Calculated properties

r2SCAN+rVV10 with HSE06 band edges predicts that Fm-3m GeTe(100) on Fm-3m HfO2(111) has a valence band offset E_v(GeTe) − E_v(HfO₂) of 4.08 eV and a conduction band offset E_c(GeTe) − E_c(HfO₂) of -1.07 eV.
HSE06+D3 predicts that Bi₂Se₃ (space group P3̄m1) has a formation energy from the elements of -0.41 eV per atom. Experiment gives Bi2Se3 (R-3m) a formation enthalpy of -145.5 kJ/mol (298.15 K).
DFT-r2SCAN gives La₃Rh₄Ga₂Si₂ (space group Immm) a bulk modulus K of 113 GPa.
DFT-r2SCAN predicts that dolomite-type BaTi(BO₃)₂ has a mean Ba on-site force constant of 77 N/m, a mean Ti on-site force constant of 361 N/m, a mean B on-site force constant of 608 N/m and a mean O on-site force constant of 322 N/m.
DFT-r2SCAN predicts that Cs2Rb5Au3O2 (space group I4/mmm) has an energy above hull (E_hull) of 12 meV atom⁻¹, an atomization energy per atom of 2.46 eV per atom, a crystallographic density D_x of 4.98 g/cm³ and an E_form (SOC) of -0.675 eV per atom.
r2SCAN+rVV10 predicts that C13H10N4O (space group P-1) has an average electron effective mass of 2.50 mₑ.
DFT-HSE06 gives Pd2Cu2InSn (space group I4mm) a mean atomic volume of 16.8 A^3/atom.
SevenNet-0 (machine-learned potential) predicts that TaRuNi₄ (space group F4̄3m) has a bulk modulus K of 227 GPa.
DFT-r2SCAN predicts that LaCuP (space group P-6m2) has a reflectance at 450 nm of 37 %, a reflectance at 550 nm of 44 %, a reflectance at 633 nm of 43 % and a reflectance at 650 nm of 43 %.
r2SCAN+rVV10 gives AgBi₂O₃F (space group P2₁/m) a mean Ag on-site force constant of 102 N/m, a mean Bi on-site force constant of 204 N/m, a mean O on-site force constant of 137 N/m and a mean F on-site force constant of 51 N/m.
DFT-PBEsol gives BeZnS₂ (space group P4̄m2) (under an applied pressure of 6 GPa) a softest optical mode frequency at q = 0 (negative if unstable) of 139.5 1/cm, a mean phonon thermal conductivity κ_ph at a temperature of 300 K of 36.12 W/(m K), an in-plane (⊥ c) lattice thermal conductivity at room temperature of 40.02 W/(m K), a κ_ph ∥ c at room temperature of 28.33 W/(m K) and a mean κ_lat of the monoisotopic crystal at room temperature of 40.48 W/(m K).
DFT-r2SCAN predicts that MnZr₅N₆ (space group C2/m) has a bulk modulus K of 246 GPa.
DFT-HSE06 gives Eu₂Br₅ (space group P2₁/m) a calculated band gap in one spin channel of 4.73 eV.
r2SCAN+U gives FeInCr₂O₈ (space group C2/m) a mean Bader basin volume V_Bader of Fe of 7.9 Å3, a mean Bader basin volume V_Bader of In of 11.7 Å3, a mean Bader basin volume V_Bader of Cr of 7.7 Å3 and a mean Bader basin volume V_Bader of O of 14.7 Å3.
DFT-r2SCAN predicts that Y₂PtAg (space group Pmc2₁) has a reflectance at 450 nm of 43 %, a reflectance at 550 nm of 47 %, a reflectance at 633 nm of 54 % and a reflectance at 650 nm of 55 %.
r2SCAN+U gives LiCu₂F₅ (space group Cmcm) a mean Bader basin volume V_Bader of Li of 3.1 Å3, a mean Bader basin volume V_Bader of Cu of 9.3 Å3 and a mean Bader basin volume V_Bader of F of 14.3 Å3.
DFT-r2SCAN gives TbPO₄ (space group I4₁/amd) a mean atomic volume of 12.1 A^3/atom. Experiment gives TbPO4 (I41/amd) a volume of 12.19 Å³/atom (diffraction).
DFT-r2SCAN predicts that NiCu₅Ge₂ (space group Pbam) has a formation energy from the elements of -0.01 eV per atom.
DFT (LDA) predicts that Fe₆Al₂O (space group Fm3̄m) (120° spin configuration) has a magnetic moment per atom of 0.00 μB per atom.
DFT-r2SCAN gives Sr₂Ru₂GeN (space group Immm) an electric field gradient (EFG) V_zz at nitrogen nuclei of -4.39 ×10²¹ V/m², an asymmetry parameter of the electric field gradient at N of 0.29, a magnitude of the N quadrupole coupling constant of 2.17 MHz and a highest N NQR frequency of 1.79 MHz.
DFT-r2SCAN gives Hf₂MnRh (space group P4/mmm) a mean Bader basin volume V_Bader of Hf of 13.7 Å3, a mean Bader basin volume V_Bader of Mn of 16.6 Å3 and a mean Bader basin volume V_Bader of Rh of 21.6 Å3.
r2SCAN+rVV10 predicts that R-3m CsICl2(01-12) on P6322 CaTa4O11(10-12) has a work of separation W_sep of 0.46 J m-2, a shortest interfacial contact distance of 2.63 angstrom and an interface dipole (ID) of -0.30 eV.
DFT-r2SCAN gives Mg₃In₁₂Bi (space group P4/mmm) a mean atomic volume of 25.3 A^3/atom.
DFT-r2SCAN predicts that ScAlN₂ (space group Pmc2₁) has a powder SHG coefficient of 5.58 pm/V, a maximum SHG coefficient d for parallel pump and harmonic polarizations of 6.92 pm/V and a Miller δ of 0.067 pm/V.
r2SCAN with spin–orbit coupling predicts that Cd₂Ge₂As₃P (space group C2) (remark: The undoped crystal's own electrons and holes change the coefficient by 10 μV/K or more up to 10¹⁸ per cm³ at 600 K and up to 10¹⁹ at 900 K, and the second set's often at heavier doping and lower temperature too. Those values hang on the gap, and on giving electrons and holes the same relaxation time. r2SCAN usually makes a gap too narrow. HSE06 gives these bands a gap of 0.83 eV) has a Seebeck coeff. (intrinsic, 3rd most conductive direction, 300 K) of -555 μV K⁻¹, a Seebeck coeff. (intrinsic, 3rd most conductive direction, 600 K) of -269 μV K⁻¹ and a Seebeck coeff. (intrinsic, 3rd most conductive direction, 900 K) of -176 μV K⁻¹.
DFT-r2SCAN gives HfVAl₆ (space group P4/mmm) a colour parameter L* of 79, an a* value of -4, a CIELAB b* of 0.00 and a chroma in the CIE L*a*b* colour space of 4.
DFT-r2SCAN predicts that Na3Fe2Se4 (space group Pnma) has a mean atomic volume of 23.5 A^3/atom. As measured, it has a volume of 23.45 Å³/atom (diffraction).
DFT-r2SCAN predicts that Al₇As₄Sb₃ (space group R3m) has a hole effective mass (harmonic mean over directions) of 0.295 mₑ.
r2SCAN+rVV10 gives Fm-3m Au(100) on P21/c ZrO2(11-1), fit 2 (remark: this method failed a lab check: work of separation) a work of separation W_sep of 0.828 J m-2.
r2SCAN+rVV10 predicts that MnCrSe₄ (space group C2/m) has an E_exf per unit area of 24.5 meV/Å^2, an E_exfoliation of 89 meV atom⁻¹, an exfoliation energy for a more favorable stacking order of 25.1 meV/Å^2, a single-layer electronic density of states at the Fermi energy of 0.30 per eV per atom and a monolayer work function of 5.86 eV.
r2SCAN+rVV10 predicts that a Fd3̄m ZrW₂(110)/R3m GeTe(112̄0) junction (remark: this method failed a lab check: work of separation) has a work of separation W_sep of 3.14 J m-2.
DFT-HSE06 predicts that an O_F-V_Ca pair in fluorite CaF₂ (remark: O_F–v_Ca can rearrange into a lower defect; the host may rearrange around O_F(+2); the host may rearrange around v_Ca(+1); a lower state of v_Ca(+1) may be missing) has a complex binding energy (Fermi level at the host's own trapped hole's level, positive = bound) of 2.13 eV.